Computed values

| compound | symmetry | case | experiment | functional | remark | result |
|---|---|---|---|---|---|---|
| CaCuO2 | No. 63 | temp. 600 K | - | DFT-r2SCAN | - | 50% thermal conductivity accumulation frequency at 100 nm grain size 108 cm^-1; 90% thermal conductivity accumulation frequency at 100 nm grain size 307 cm^-1 |
| La2IrAuZn4 | No. 38 | - | - | DFT-r2SCAN | - | distance between the nearest iridium and zinc atoms 2.66 Å; distance between the nearest gold and zinc atoms 2.72 Å; distance between the nearest lanthanum and iridium atoms 2.79 Å; distance between the nearest lanthanum and gold atoms 2.92 Å |
| MgTiIr2 | Fm-3m | at 300 K | - | DFT-r2SCAN | - | 50% quantile of the κ_L-weighted phonon frequency distribution 79 cm^-1; 90% quantile of the κ_L-weighted phonon frequency distribution 133 cm^-1 |
| PbVO2(SeO3)F | Pbca | - | a = 8.147, b = 13.026, c = 9.812 Å (293 K, diffraction, on the paper's own axes) | PBE+U | - | a 8.336 Å; b-axis length 13.226 Å; cell length c 10.023 Å |
| NbSn3SSe7 | No. 156 | - | - | HSE06+D3(BJ) | - | formation energy -0.54 eV per atom |
| CuAuSeS3 | No. 11 | - | - | DFT-r2SCAN | - | elastic constant C44 29.0 GPa; elastic constant C55 28.2 GPa; elastic constant C66 27.2 GPa; elastic constant C15 2.9 GPa; elastic constant C25 2.8 GPa; elastic constant C35 19.9 GPa |
| Ca2RhNiGe2 | No. 115 | neutral Ca vacancy (VCa), supercell of 24 atoms | - | DFT-HSE06 | - | N(E) within ~0.4 eV of E_F 0.602 states/eV per atom |
| Ba2AmZrO6 | No. 123 | - | - | DFT-r2SCAN | - | E(VB) − E(VB−1) in the spin channel of the valence-band maximum 0.64 eV |
| LaNi2Pt | R-3m | - | - | DFT-r2SCAN | - | unscreened plasma frequency 2.33 eV; square root of the mean-square Fermi velocity 2.21 ×10⁵ m/s; electrical resistivity times electron MFP 23.0 ×10⁻¹⁶ Ω m²; lowest plasma frequency ω_p 2.28 eV; largest principal value of ω_p 2.42 eV; resistivity–mean free path product along the best axis 21.6 ×10⁻¹⁶ Ω m² |
| La2Zr2O7(110)/Sb2TeSe2(0001) junction | - | - | - | r2SCAN+rVV10 | - | work of separation W_sep 0.27 J/m^2; d_min (film–substrate) 3.19 Å |
| PdSn3/AlP(001) stack | - | - | - | r2SCAN with HSE06 band edges | this method failed its lab check | n-type barrier height 0.58 eV; p-type barrier height 1.67 eV |
| TlTaSi3O9 | No. 188 | - | - | DFT-r2SCAN | - | energy separation between the two highest valence bands 0.01 eV |
| AcGaF6 | No. 166 | at 16 GPa | - | DFT-HSE06 | - | frequency of the lowest Γ-point optical mode (negative values denote imaginary frequencies) -118.5 cm^-1 |
| GeAt2 | No. 164 | - | - | r2SCAN+rVV10 | - | electron mass m* in the basal (ab) plane 0.15 mₑ; electron effective mass along [001] 0.53 mₑ |
| W3Tc | No. 225 | - | - | DFT-r2SCAN | - | bulk modulus B_0 321 GPa |
| ZnSnP2 | P-4m2 | +1% biaxial strain in the (001) plane | - | DFT-PBEsol | - | volume per atom 22.5 Å^3/atom |
| CaPt4Sn2 | P42/mnm | - | - | DFT-r2SCAN | - | distance between the nearest platinum and tin atoms 2.64 Å; distance between the nearest calcium and tin atoms 3.15 Å |
| Ruddlesden-Popper Sr2SnO4 | I4/mmm | -3% uniaxial strain along [110], other dimensions held | unstrained Sr2SnO4 (Cmce): optical gap 4.6 eV (roughly, at an unstated temperature, by optical absorption) | DFT-HSE06 | - | calculated bandgap 4.81 eV |
| Rb2HgFeBr6 | No. 12 | - | - | r2SCAN+U+rVV10 | - | electron effective mass m* 0.41 mₑ |
| La7Ge3 | P63mc | - | - | DFT-r2SCAN | - | average Bader volume of La 30.5 Å³; average Bader volume of Ge 35.7 Å³ |
| Y2Pt4CuAs3 | No. 115 | - | - | DFT-r2SCAN | - | formation energy -0.83 eV per atom |
| CoAsO4 | No. 12 | - | - | r2SCAN+U+rVV10 | - | elastic constant C11 63.2 GPa; elastic constant C12 38.9 GPa; elastic constant C13 93.9 GPa; elastic constant C22 443 GPa; elastic constant C23 69.8 GPa; elastic constant C33 312 GPa |
| titanium orthosilicate | No. 216 | - | - | DFT (LDA) | - | frequency of the lowest Γ-point optical mode (negative values denote imaginary frequencies) 24.53 cm^-1 |
| BaSrZnSe3 | Pnma | - | - | r2SCAN+rVV10 | - | shear modulus 25.5 GPa; Young's modulus (Y) 64.5 GPa; Poisson ratio 0.26; ρ_calc 5.23 g/cc; K 45.5 GPa; universal anisotropic index 0.10 |